First-principles data

With r²SCAN+rVV10 with HSE06 band edges, we obtain for a P213 FeSi(110)/Pn-3m Cu2O(110) junction an Ev(FeSi) - Ev(Cu2O) of 0.11 eV and an Ec(FeSi) - Ec(Cu2O) of -0.38 eV.
Calculations on Rb5CeO4 (Cmmm) with r²SCAN+rVV10 yield an unscreened plasma energy of the conduction electrons of 1.18 eV, a minimum Drude plasma frequency over polarization directions of 0.29 eV, an energy of the lowest plasmon mode of 1.11 eV, an onset of interband transitions of 2.92 eV, a spectral width of the transmission window above the plasmon of 1.81 eV and a total solar absorptance of an opaque surface of 83 %.
With r²SCAN+U shifted to the HSE06 gap, we obtain for CrVO4-type TiPO4 (Cmcm) a refractive index n along [100] at λ = 589 nm of 1.77, a refractive index along the b axis at 589 nm of 1.91 and a refractive index at 589 nm for light polarized along c of 1.84.
With DFT-r2SCAN, we obtain for F7ScSn (P21, no. 4) a computed direct gap Eg,dir with spin-orbit coupling included of 5.96 eV.
With MACE-MPA-0+D3(BJ) (machine-learned potential), we obtain for Pt2Si2TiZr (P-4m2, no. 115) a volume per atom of 18 Å³ per atom.
With DFT-HSE06, we obtain for Mn (R-3m, no. 166) (pressurized to 15 GPa) (remark: without LO-TO splitting) a highest optical phonon frequency at Γ of 305 cm^-1.
Calculations on AsBiSb2Sr6 (P21/c, no. 14) with r²SCAN+rVV10 yield an incompressibility of 29 GPa.
Calculations on Cs4AmO6 (R-3c) with DFT-r2SCAN yield a volume per atom of 24 Å³ per atom.
Calculations on BiC2InSc4 (P-6m2, no. 187) with DFT-r2SCAN yield a free-carrier plasma frequency of 4.13 eV, an rms band velocity at the Fermi level of 5.54 ×10⁵ m/s, a ρλ of 21.5 ×10⁻¹⁶ Ω m², a ħω_p,min of 0.46 eV, a maximum plasma energy ħω_p of 5.05 eV and an electrical resistivity times electron mean free path (ρ·λ) for transport along the best axis of 14.6 ×10⁻¹⁶ Ω m².
With r²SCAN+rVV10, we obtain for BrI4In4 (C2/m, no. 12) a Br 4p-band center vs. EF (occupied states) of -3.49 eV.
Calculations on Cu3FeNa4O8 (R-3m, no. 166) with r²SCAN+U (remark: without scattering by spins) yield a lattice thermal conductivity along the a axis at room temperature from the Boltzmann transport equation with r2SCAN+U of 17.46 W m-1 K-1, a lattice thermal conductivity along the b axis at room temperature (BTE, r2SCAN+U) of 17.46 W m-1 K-1, a lattice thermal conductivity along the c axis at room temperature (BTE, r2SCAN+U) of 9.57 W m-1 K-1, a lattice thermal conductivity along the most conductive direction at room temperature (BTE, r2SCAN+U) of 17.46 W m-1 K-1 and a directionally averaged isotopically pure lattice thermal conductivity κ_lat at room temperature from the Boltzmann transport equation with r²SCAN+U of 14.96 W m-1 K-1.
With vdW-DF-cx, we obtain for 1T-MnSe2 ((0001) biaxial strain, ε = +2.25%) (remark: without LO-TO splitting) a highest optical phonon frequency at Γ of 276 cm^-1.
Calculations on TaAu2 (P6/mmm) with DFT-r2SCAN yield a volume per atom of 17 Å³ per atom.
Calculations on Al3Pt2 (P-3m1, no. 164) (-1.2% uniaxial strain parallel to [0001]) with PET-OMat-S (machine-learned potential) yield a lowest zone-center optical phonon frequency (negative if imaginary) of 106.5 cm^-1.
Calculations on BaGeAsP (I212121) with r²SCAN+D3(BJ) (remark: doubtful: it includes the strain energy of another functional's geometry) yield a ΔEf of -0.7 eV/atom.
Calculations on AgIn3Sr (I4mm, no. 107) with DFT-r2SCAN (remark: metallic, and in good metals electrons carry most of the heat) yield a ratio of bulk modulus to shear modulus of 2.44, a longitudinal elastic wave velocity (vl) of 3.34 km/s, a vt of 1.72 km/s, an average elastic wave velocity vm of 1.93 km/s, a Debye temperature (ΘD) of 192 K and a minimum lattice thermal conductivity κ_min of 0.42 W m-1 K-1.
With DFT-r2SCAN, we obtain for Ag3Cu3Sn2 (R3m, no. 160) (pressurized to 1.5 GPa) a volume change of -1.399 %.
As measured, SnO2 (P42/mnm) has a band gap of 3.6 eV (tetragonal). With DD-r²SCANH with spin-orbit coupling, we obtain for rutile SnO2 (P42/mnm) a computed VBM–CBM gap of 4.0 eV.
With DFT-r2SCAN, we obtain for the (100) surface of Hf4TiN5 (I4/m) (ending in half a plane of TiN over HfN) a work function Φ of 2.9 eV.
Experiment gives Er3GaS6 (Cmc21) a volume of 21.75 Å³/atom (diffraction). With DFT-r2SCAN, we obtain for Er3GaS6 (Cmc21) a volume per atom of 22 Å³ per atom.
Measurements on Gd2O3 (Ia-3) find a = 10.813 Å. With r²SCAN+D3, we obtain for Gd2O3 (Ia-3) an a of 10.768 Å.
Calculations on Sr2MgSbAs (Cmc21) (at 600 K) with r²SCAN+rVV10 yield a phononic part of the thermal conductivity for heat flow along the crystallographic a axis of 1.8 W m-1 K-1, a b-axis lattice thermal conductivity of 1.0 W m-1 K-1 and a lattice thermal conductivity along the c axis of 1.3 W m-1 K-1.
Calculations on Ca2Cu6P5 (I4/mmm, no. 139) with DFT-r2SCAN yield an average Bader charge of Ca of 1.41 e, an average Bader charge of Cu of 0.23 e and an average Bader charge of P of -0.84 e.
With DFT-r2SCAN, we obtain for Al7Ru5Sc6 (P63/mcm, no. 193) an average Bader charge of Sc of 1.50 e, an average Bader charge of Ru of -3.39 e and an average Bader charge of Al of 1.13 e.